First-principles data

UPtGe (Imm2) by r²SCAN -> field gradient Vzz (Ge) 6.37 ×10²¹ V/m², field gradient's asymmetry (Ge) 0.03, quadrupole coupling size (Ge) 30.2 MHz, highest NQR line (Ge) 5.03 MHz
NbIr2Pt (P4/mmm) by r²SCAN -> reflectance (450 nm) 65 %, reflectance (550 nm) 63 %, reflectance (633 nm) 62 %, reflectance (650 nm) 62 %
Ga2SeTe2 (Cc), -1.5% biaxial strain in (010), no Poisson relaxation by GGA-PBEsol (remark: without LO-TO splitting) -> top optical phonon 269 cm⁻¹
Rb3PmEr2S6 (C2/m) by r2SCAN+rVV10 shifted to the HSE06 gap (remark: 4f levels left out) -> onset of direct absorption at 1 per μm 3.81 eV, calculated onset above band gap 0.63 eV, onset of direct absorption at 10 per μm 3.90 eV, direct absorption at 589 nm 0.00 per μm, efficiency of an ideal solar cell 0.5 μm thick by direct absorption 0.3 %
LiAgSe (F-43m) by r²SCAN -> energy of formation -0.63 eV per atom
NaPuTeSe (R3m) by r2SCAN+rVV10 -> other spins edge below the valence band top 0.89 eV, other spins edge above the conduction band bottom 1.21 eV
Li2Ag3OsO6 (C2/m) by r²SCAN -> volume 12.0 Å³ per atom
CsCl-type TmCd by revPBE -> longitudinal speed of sound 3.21 km/s, transverse speed of sound 1.74 km/s, Debye temperature 191 K
SrYAgTe3 (P21/m) by r2SCAN+rVV10 -> rms displacement along one axis at 298 K (Ag) 0.143 Å, rms displacement along one axis at 298 K (Sr) 0.118 Å, rms displacement along one axis at 298 K (Y) 0.103 Å, rms displacement along one axis at 298 K (Te) 0.107 Å
Na4WO5 (P-1) by r²SCAN (remark: without LO-TO splitting) -> top optical phonon 791 cm⁻¹
Ni8PtP2 (Cm) by r²SCAN -> width of hyperbolic range 0.00 eV, mean interband ε2 from 800 to 2500 nm 56
Mg2ZnWN4 (I-42m) by r²SCAN -> quadrupole coupling size (N) 0.982 MHz, highest NQR line (N) 0.742 MHz
HfCoNiSi3 (R3m), biaxial ε∥ = +0.5%, (0001) plane by HSE -> calculated band gap 0.00 eV
LaFe3IrSb12 (R-3), temperature: 300, mass of: La, mass: 200.0 by Boltzmann equation in r2SCAN, with La's mass set to 200 -> share of the lattice thermal conductivity that is tunnelling between modes at 300 K by the Boltzmann equation in r2SCAN, with one element's mass changed 5.00 %, share of the heat-carrying phonons' scattering that is by four-phonon collisions at 300 K by the Boltzmann equation in r2SCAN, with one element's mass changed 7.0 %, free path beyond which half of the heat is carried at 300 K by the Boltzmann equation in r2SCAN, with one element's mass changed 29.9 nm, lattice thermal conductivity along a at 300 K by the Boltzmann equation in r2SCAN, with one element's mass changed 2.89 W/(m K), lattice thermal conductivity along b at 300 K by the Boltzmann equation in r2SCAN, with one element's mass changed 2.89 W/(m K), lattice thermal conductivity along c at 300 K by the Boltzmann equation in r2SCAN, with one element's mass changed 2.98 W/(m K)
Ba2Mg3AuSn4 (P-4m2) by r²SCAN -> absorption of a small sphere in water (400 to 700 nm) 14 μm²/μm³, absorption of a small sphere in water (700 to 1350 nm) 8.5 μm²/μm³
Rb2AcYS4 (P2/m) by TPSSh -> calculated band gap 3.26 eV
delafossite CoPdO2 (R-3m) by BEEF-vdW -> bulk modulus 184 GPa [measured: bulk modulus = 224 GPa (3-layer polytype, powder, high-pressure XRD to 10 GPa)]
CdHg2Se3 (Cmc21) by AM05 -> energy of formation -0.39 eV per atom
TiMnFePt (Pmmm), +2.4% strain along the [001] axis, no transverse cell relaxation by r²SCAN (remark: doubtful) -> calculated band gap 0.00 eV
Li3TaO4 (Pmn21), at 5 GPa by PET-MAD-S 1.6 (machine-learned potential) -> volume 10.0 Å³ per atom [measured: Li3TaO4 (C2/c) at ambient pressure: volume = 9.43 Å³/atom (293 K, diffraction)]
BaCuZnSi2 (I-4m2) by r²SCAN -> bulk modulus 75 GPa
Ta3WB4 (Pm) by r²SCAN -> shear modulus 222 GPa, Young's modulus 539 GPa, Poisson ratio 0.21, density 14.5 g/cm³, hydrostatic bulk modulus 315 GPa, universal anisotropy index 0.08
AgAuIn4 (Pmma) by HSE -> calculated band gap 0.00 eV
tetragonal perovskite strontium tin oxide, Sr_Sn defect by HSE (remark: further charges may be stable) -> transition level above valence band (0/-1) 0.74 eV, transition level below conduction band (0/-1) 2.74 eV, transition level above valence band (-1/-2) 1.09 eV, transition level below conduction band (-1/-2) 2.39 eV